DFT results

With HSE06, we obtain for BiInSeS<sub>2</sub> (space group Pnma, #62) a magnetization M of 0.00 μB/atom.
Calculations on CaPdPtAl<sub>2</sub> (space group P4/nmm, #129) with r²SCAN yield an intensity reflection coefficient at 450 nm of 61 %, an intensity reflection coefficient at 550 nm of 67 %, an intensity reflection coefficient at 633 nm of 71 % and an intensity reflection coefficient at 650 nm of 72 %.
Calculations on full-Heusler TiRu<sub>2</sub>Si with HSE06 yield a calculated electronic band gap of 0.76 eV. Measurements on it find a band gap of 0.24 eV (polycrystal).
Calculations on Y<sub>2</sub>ScZrAs<sub>4</sub> (space group P2/m, #10) with r²SCAN yield a C<sub>11</sub> of 176 GPa, a C<sub>12</sub> of 46.8 GPa, a C<sub>13</sub> of 62.2 GPa, a C<sub>22</sub> of 176 GPa, a C<sub>23</sub> of 62.1 GPa and a C<sub>33</sub> of 162 GPa.
Calculations on NbVO4 (space group P2/c) with r²SCAN+U yield a C<sub>11</sub> of 301 GPa, a C<sub>12</sub> of 175 GPa, a C<sub>13</sub> of 170 GPa, a C<sub>22</sub> of 320 GPa, a C<sub>23</sub> of 132 GPa and a C<sub>33</sub> of 343 GPa.
With GGA-PBEsol, we obtain for Ti<sub>2</sub>NbSn (space group Fm-3m, #225) a shear modulus G of 43 GPa and a Young's modulus of 118 GPa.
With r²SCAN, we obtain for NdMgSi2 (space group I41/amd) a number of 5d electrons per neodymium atom in filled states of 2.4, an E<sub>F</sub>-referenced center of mass of the occupied Nd 5d partial DOS of -2.56 eV, a number of 3p electrons per silicon atom in filled states of 3.2 and an E<sub>F</sub>-referenced center of mass of the occupied Si 3p partial DOS of -3.52 eV.
With r²SCAN, we obtain for PdPt12Zn3 (space group P4/mmm) a DOS at E<sub>F</sub> of 0.79 per eV per atom.
With GGA-PBEsol, we obtain for Na<sub>2</sub>CdCl<sub>4</sub> (space group Cmmm, #65) (lattice fixed to that of Na<sub>2</sub>CdBr<sub>4</sub>) a calculated electronic band gap of 3.69 eV.
Calculations on the (010) surface of Rb<sub>4</sub>Fe<sub>2</sub>O<sub>5</sub> (space group C2/c, #15) (Rb-terminated, with Rb and 2 O beneath, from the bulk band edges) with HSE06 yield a conduction band minimum below the vacuum level of -0.32 eV.
Calculations on SrMgAg2Si2 (space group P-3m1) with PET-OMAD-S (machine-learned potential) yield a frequency of the lowest Γ-point optical mode (negative values denote imaginary frequencies) of 72.97 cm-1.
With r²SCAN+rVV10, we obtain for CsCrP2O2Se5 (space group P1) a spacing between the uppermost valence band and the next one of like spin of 0.08 eV.
Calculations on InGeSbO<sub>6</sub> (space group P4<sub>2</sub>nm, #102) with r²SCAN yield a F<sub>vib</sub>(50 K) of 74 meV/atom, a F<sub>vib</sub>(100 K) of 73 meV/atom, a F<sub>vib</sub>(200 K) of 66 meV/atom, a F<sub>vib</sub>(298 K) of 52 meV/atom, a F<sub>vib</sub>(600 K) of -25 meV/atom and a F<sub>vib</sub>(1000 K) of -182 meV/atom.
Calculations on Pd<sub>8</sub>CuIn<sub>2</sub> (space group C2/m, #12) with r²SCAN yield a CIE 1976 lightness of 81, an a* value of 1, a b* coordinate in CIELAB colour space of 4 and a chroma C* of 4.
Calculations on Y6Zn5Ga (space group Cmmm) with r²SCAN yield a DOS at E<sub>F</sub> of 0.86 per eV per atom.
Calculations on the 99Ru Mössbauer spectrum of Zr4Co3Ru (space group Pmmm) with r²SCAN yield a Ru isomer shift δ (vs. Ru metal) of 0.11 mm/s, a signed quadrupole coupling constant (QCC) of Ru of -0.12 mm/s, an electric field gradient (EFG) V<sub>zz</sub> at ruthenium nuclei of -1.50 ×10²¹ V/m² and a Ru quadrupolar asymmetry parameter η<sub>Q</sub> of 0.43.
Calculations on CaMg<sub>2</sub>N<sub>2</sub> (calcium magnesium nitride) (space group P-3m1, #164) with r²SCAN yield a frequency-pressure slope of the highest phonon mode of 4.0 cm-1/GPa, a Grüneisen parameter γ<sub>i</sub> of the highest-wavenumber mode of 0.86, a lowest Grüneisen parameter among modes from 50 cm-1 upward of 0.81 and an incompressibility of 110 GPa.
Calculations on SrMg2O3 (space group Immm) with r²SCAN yield an α<sub>e</sub> of 2.39, an electron polaron binding energy of 146 meV, an electron polaron mass of 0.69 m_0, a dimensionless Fröhlich hole–phonon coupling constant of 3.96, an E<sub>b</sub> (hole polaron) of 244 meV and an effective LO phonon energy ħω_LO of 59 meV.
With r²SCAN+U, we obtain for NiMoO<sub>4</sub> (nickel molybdate) (space group P2<sub>1</sub>/c, #14) an average volume per atom of 12.7 Å^3/atom.
Calculations on WSi<sub>2</sub>N<sub>4</sub> (space group P6<sub>3</sub>/mmc, #194) with DD-RSH-CAM with spin-orbit coupling yield a calculated electronic band gap of 3.30 eV.
With r²SCAN shifted to the HSE06 gap, we obtain for brownmillerite barium indate a long-wavelength refractive index of 1.98, a clamped-ion dielectric permittivity ε(∞) of 3.93, a 589 nm refractive index of 2.05, a long-wavelength refractive-index anisotropy of 0.080, a birefringence at 589 nm of 0.095 and a photon energy hν at the 1 per micron onset of direct absorption of 2.99 eV.
Calculations on HfZr3Zn8 (space group P3m1) with r²SCAN yield a log-log slope of magnetic moment versus volume of 0.41 and a bulk modulus of 115 GPa.
With r²SCAN, we obtain for YSc2Ir9 (space group R-3m) an average Bader charge of Y of 1.85 e, an average Bader charge of Sc of 1.71 e and an average Bader charge of Ir of -0.59 e.
Calculations on NaH2PO4·2H2O (space group P212121) with r²SCAN yield a mean vibrational wavenumber of the Na sublattice of 184 cm-1, a mean vibrational wavenumber of the H sublattice of 1658 cm-1, a mean vibrational wavenumber of the P sublattice of 627 cm-1 and a mean vibrational wavenumber of the O sublattice of 451 cm-1.
With r²SCAN, we obtain for Co2PdGe2 (space group P4/mbm) an intensity reflection coefficient at 450 nm of 40 %, an intensity reflection coefficient at 550 nm of 42 %, an intensity reflection coefficient at 633 nm of 49 % and an intensity reflection coefficient at 650 nm of 50 %.
With r²SCAN, we obtain for Y<sub>5</sub>Cr<sub>2</sub>C<sub>7</sub> (space group Cmmm, #65) a shear modulus G of 73.0 GPa, a Young's modulus of 183 GPa, a Poisson ratio (ν) of 0.25, a density of 5.31 g/cc, a bulk modulus of 122 GPa and a universal anisotropy of 1.1.
Calculations on CsMo<sub>4</sub>O<sub>4</sub>(P<sub>3</sub>O<sub>10</sub>)(P<sub>2</sub>O<sub>7</sub>)<sub>2</sub> (space group P-1, #2) with r²SCAN+U yield a number of 5p electrons per cesium atom in filled states of 6.0, a centroid of the occupied Cs 5p PDOS (E<sub>VBM</sub> = 0) of -6.78 eV, a number of 4d electrons per molybdenum atom in filled states of 3.5, a centroid of the occupied Mo 4d PDOS (E<sub>VBM</sub> = 0) of -4.47 eV, a number of 3p electrons per phosphorus atom in filled states of 1.1 and a centroid of the occupied P 3p PDOS (E<sub>VBM</sub> = 0) of -6.50 eV.
Calculations on HfCrCo<sub>4</sub> (space group F-43m, #216) with r²SCAN yield an unscreened Drude ħω_p of 3.57 eV, a lowest volume plasmon energy E<sub>p</sub> of 9.36 eV, a localised surface plasmon Q factor (−ε<sub>1</sub>/ε<sub>2</sub>) for 633 nm light of 0.09, a percentage of solar radiation absorbed by an opaque slab of 38 %, a T<sub>vis</sub> of a 10 nm film of 18 % and an average interband contribution to Im(ε) in the 800–2500 nm range of 48.
With r²SCAN+DMFT at 600 K with J = 0.95 eV and a fixed double counting, we obtain for Zr<sub>2</sub>Ta<sub>2</sub>Mn<sub>3</sub> (space group P6/mmm, #191) (j: 0.95, double counting: fixed, kelvin: 600) a magnetic-ion PDOS normalized to the total DOS at the poorer DMFT gap edge (0 when the gap is absent or determined by a wide band) of 0.00 %.
Calculations on CrB-type YGe with r²SCAN yield an ε<sub>2</sub>^inter(0.5 eV) of 8.2, an ε<sub>2</sub>^inter(0.75 eV) of 20, an ε<sub>2</sub>^inter(1 eV) of 24, an ε<sub>2</sub>^inter(1.25 eV) of 16, an ε<sub>2</sub>^inter(1.5 eV) of 14 and an ε<sub>2</sub>^inter(2 eV) of 12.
With r²SCAN, we obtain for La3ZnGa2 (space group P-3m1) a C<sub>11</sub> of 93.1 GPa, a C<sub>12</sub> of 36.2 GPa, a C<sub>13</sub> of 29.0 GPa, a C<sub>33</sub> of 100 GPa, a C<sub>44</sub> of 23.1 GPa and a C<sub>14</sub> of -8.9 GPa.
With r²SCAN, we obtain for BaPtV<sub>2</sub>O<sub>8</sub> (space group P-3, #147) (at a temperature of 300 K) a phonon thermal conductivity along the a axis of 2.5 W/(m K), a κ<sub>L</sub>,b of 2.5 W/(m K) and a κ<sub>L</sub>,c of 2.0 W/(m K).